Simulation summary

tetragonal barium peroxide, uniaxial strain ∥ [100]: -3%
functional: PET-MAD-S 1.6 (machine-learned potential)
mean atomic volume: 16.3 Å³ per atom
experimental value: unstrained BaO2 (I4/mmm): volume = 16.33 Å³/atom (diffraction)

Cu2GeS2Se (Imm2, no. 44), point defect Mg_Cu, sublattice concentration 1/10
functional: DFT (PBEsol)
substitution energy: -1.29 eV

NiMnF6 (nickel manganese fluoride) (R-3, no. 148), 2p3/2 core orbital of nickel
functional: r²SCAN+U
binding energy relative to the valence band maximum: 856.66 eV

Nb12InSn3 intermetallic (Pmmm, no. 47)
functional: DFT (r2SCAN)
average net Bader charge per Nb atom: 0.31 e
average net Bader charge per In atom: -0.79 e
average net Bader charge per Sn atom: -0.98 e

Co2OF3 (Cmcm)
functional: r²SCAN+U
main component Vzz of the EFG tensor at O: -3.76 ×10²¹ V/m²
ηQ(O): 0.65
absolute value of eQV_zz/h at the oxygen nucleus: 2.33 MHz
highest pure quadrupole resonance frequency of oxygen: 0.653 MHz

ScZr2NbC2N2 (R-3m), dilute Cu solute
functional: DFT (r2SCAN)
enthalpy of solution of Cu: 2.39 eV
solution energy of Cu at the solubility limit: 2.39 eV
V(cell with one Cu solute) − V(pristine cell): 0.1 Å³
heat of solution at saturation minus that from the element: 0.00 eV

Fr2YbAgCl6 (francium ytterbium silver chloride) (Fm-3m, no. 225)
functional: r²SCAN+rVV10
electron DOS mass mde: 5.6 m₀
NC (300 K): 3.3e+20 per cm³
gap to the next-higher conduction band in the same spin channel: 4.11 eV
effective hole mass: 1.1 m₀
hole DOS mass mdh: 5.8 m₀
effective DOS Nv (T = 300 K): 3.5e+20 per cm³

LiOH·H2O (C2/m, no. 12)
functional: r²SCAN+rVV10
electron DOS mass mde: 0.55 m₀
NC (300 K): 1e+19 per cm³
energy distance from the lowest conduction band to the next: 2.75 eV
effective hole mass: 4.3 m₀
hole DOS mass mdh: 5.8 m₀
effective DOS Nv (T = 300 K): 3.5e+20 per cm³

Pd14AgGe (palladium silver germanide) (Amm2, no. 38)
functional: DFT (r2SCAN)
ΔHf: -0.07 eV/atom

Ta2S5 (tantalum sulfide) (C2/m, no. 12)
functional: DFT-LDA
DOS near EF (about ±0.2 eV): 0.041 states/eV per atom

ScPtSi2 (Pnma)
functional: DFT (r2SCAN)
imaginary part of the dielectric constant due to interband transitions at 0.5 eV: 42
imaginary part of the dielectric constant due to interband transitions at 0.75 eV: 26
imaginary part of the dielectric constant due to interband transitions at 1 eV: 21
imaginary part of the dielectric constant due to interband transitions at 1.25 eV: 19
imaginary part of the dielectric constant due to interband transitions at 1.5 eV: 17
imaginary part of the dielectric constant due to interband transitions at 2 eV: 17

CaGa2Se4 (Cccm)
functional: hybrid DFT (HSE06)
calculated energy gap: 2.68 eV

As3S4Sc8Se (R-3m, no. 166)
functional: DFT (r2SCAN)
main component Vzz of the EFG tensor at As: 0.44 ×10²¹ V/m²
ηQ(As): 0.60
absolute value of eQV_zz/h at the arsenic nucleus: 3.34 MHz
highest pure quadrupole resonance frequency of arsenic: 1.77 MHz
main component Vzz of the EFG tensor at Se: 1.72 ×10²¹ V/m²
ηQ(Se): 0.00

Amm2 BaTiO3(100) on I-42d MgGeAs2(100)
functional: r²SCAN+rVV10
ideal work of separation: 1.36 J m-2
shortest interfacial contact distance: 1.80 Å
interface dipole barrier: 0.03 eV

C4H4N4O2 (Pccn, no. 56)
functional: r²SCAN+rVV10
calculated energy gap: 2.50 eV

Ca3Ge (calcium germanide) (P21/m, no. 11)
functional: DFT (r2SCAN)
mean atomic volume: 33.4 Å³ per atom

Nd2Ir7 intermetallic (R-3m, no. 166)
functional: DFT (r2SCAN)
ΔHf: -0.50 eV/atom

Ir2ZnAl8 intermetallic (C2/m, no. 12)
functional: DFT (r2SCAN)
elastic stiffness constant C44: 75.0 GPa
elastic stiffness constant C55: 90.1 GPa
elastic stiffness constant C66: 66.0 GPa
elastic stiffness constant C15: 6.3 GPa
elastic stiffness constant C25: -4.6 GPa
elastic stiffness constant C35: 3.5 GPa

rubidium triborate (RbB3O5) (P212121, no. 19)
functional: r²SCAN shifted to the HSE06 gap
optical absorption edge at 1 μm⁻¹ (direct transitions only): 7.90 eV
calculated blueshift of the absorption onset from the bandgap: 0.69 eV
optical absorption edge at 10 μm⁻¹ (direct transitions only): 8.58 eV
direct optical absorption coefficient α at λ = 589 nm: 0.00 per μm
theoretical maximum power conversion efficiency of a 0.5 μm thick solar cell from direct absorption: 0.0 %

NaSn2(PO4)3 (R-3c), Sn on Na's site, in the growth that favours it most
functional: r²SCAN with HSE06 band edges
remark: further charges may be stable
ΔHf (EF = E_VBM + Eg/2): 0.29 eV

ClNZn2 (Pna21, no. 33)
functional: r²SCAN shifted to the HSE06 gap
long-wavelength index of refraction: 2.02
high-frequency relative permittivity: 4.09
refractive index n (λ = 589 nm): 2.08
birefringence in the long-wavelength limit: 0.040
optical birefringence at 589 nm: 0.039
Abbe no.: 26

magnesium metavanadate (MgV2O6) (Amm2, no. 38)
functional: DFT (r2SCAN)
remark: signs depend on the cell's orientation
electro-optic coefficient r51: 3.06 pm/V
electro-optic coefficient r33: 0.51 pm/V
electro-optic coefficient r42: -0.36 pm/V
electro-optic coefficient r13: -0.06 pm/V
electro-optic coefficient r23: 0.06 pm/V

ZrFe3B2 (zirconium iron boride) (P6/mmm, no. 191)
functional: PBEsol+DMFT
largest screened d-shell local moment in the paramagnetic phase: 0.524 μ_B
largest equal-time local magnetic moment of any d shell: 1.793 μ_B

Ag5ZnF8 (silver zinc fluoride) (I-4, no. 82)
functional: hybrid DFT (HSE06)
calculated minimum direct band gap: 1.91 eV

rhombohedral samarium oxyfluoride, evaluated at temperature T = 300 K
functional: DFT (r2SCAN)
κL: 7.6 W/(m K)
isotope-pure lattice thermal conductivity (LTC): 7.7 W/(m K)
κph with boundary scattering for 100 nm grains: 5.0 W/(m K)
lattice heat diffusivity: 3.1 mm²/s
isochoric volumetric heat capacity: 2.46 MJ/(m³ K)
heat-capacity-weighted anharmonic linewidth (% of frequency): 2.3

SbTeU (P4/nmm, no. 129)
functional: hybrid DFT (HSE06)
calculated energy gap: 0.00 eV
experimental value: band gap = 0 eV (a metal, no gap)

C8H8CuN6O4 (P21/c, no. 14)
functional: r²SCAN+rVV10
intralayer hole effective mass: 5.4 m₀
hole DOS mass mdh: 6.8 m₀
effective DOS Nv (T = 300 K): 4.4e+20 per cm³
splitting between the top valence band and the next same-spin band: 0.00 eV
separation of the valence-band edges of the two spin channels: 0.66 eV

Sr2PtAuGa4 intermetallic (Amm2, no. 38)
functional: DFT (r2SCAN)
bare plasma frequency ωpl: 4.41 eV
rms electron group velocity at EF: 6.42 ×10⁵ m/s
ρλ: 17.1 ×10⁻¹⁶ Ω m²
min. plasma freq.: 3.64 eV
maximum plasma frequency: 5.25 eV
ρ0λ along the best axis: 12.9 ×10⁻¹⁶ Ω m²

Y3Au4Al2 intermetallic (C2/m, no. 12)
functional: DFT (r2SCAN)
incompressibility: 100 GPa

C30H24Mo4N6Ni2O14 (P-1)
functional: r²SCAN+rVV10 shifted to the HSE06 gap
long-wavelength index of refraction: 1.92
high-frequency relative permittivity: 3.67
refractive index n (λ = 589 nm): 1.97
birefringence in the long-wavelength limit: 0.261
optical birefringence at 589 nm: 0.293
Abbe no.: 22

Cs2AlF6 (cesium aluminum fluoride) (Fm-3m, no. 225)
functional: DFT (r2SCAN)
average net Bader charge per Cs atom: 0.94 e
average net Bader charge per Al atom: 2.63 e
average net Bader charge per F atom: -0.75 e

YAg6Zn6 intermetallic (Immm, no. 71)
functional: DFT (r2SCAN)
incompressibility: 100 GPa